Calculated properties

As measured, unstrained Zn3V2O8 (Cmce) has a band gap of 2.96 eV (powder, UV-vis absorption edge with integrating sphere). Calculations on zinc orthovanadate in R-3m, rhombohedral (+2% (0001) biaxial strain, out-of-plane dimension fixed) with HSE yield a calculated min. direct gap of 4.704 eV, an elastic strain energy of 7.412 meV atom⁻¹ and a ⟨σ∥⟩ (tension positive) of 5.085 GPa.